- Hg₃AsSe₄Br (P6₃mc): HSE06 computed least direct gap 2.19 eV, computed band gap with spin-orbit coupling 1.88 eV, computed least direct gap with spin-orbit coupling 2.06 eV; vs expt.: optical gap = 2.1 eV (taken as an indirect gap, at an unstated temperature, from a Tauc plot of absorption, on a single crystal)
- TaAs (I41md), +0.5% uniaxial strain along [001]: AM05 lowest optical phonon at the zone centre (negative if imaginary) 125.7 cm⁻¹
- YbAl₂C₂ (P3̄m1): HSE06 computed least direct gap 0.69 eV
- Pb₂ZnSSe₂ (P3m1): r2SCAN+rVV10+SOC energy of formation -0.50 eV/atom
- Cu₃Ag₄ (I4/mmm): r2SCAN colour CIELAB (L*) 91, colour CIELAB (a*) 4, colour CIELAB (b*) 10, colour CIELAB (C*) 11
- Sr2Ca5Sn3N2 (Cmmm): r2SCAN bulk modulus 47 GPa
- WTi₂Si₆ (C222): mBEEF volume 13.5 Å³/atom
- TiCu₃P₂ (P4/nmm): r2SCAN+rVV10 density 6.29 g/cm³, energy above competing phases 58 meV/atom, cohesive energy 4.52 eV/atom, states at Fermi level 0.31 per eV per atom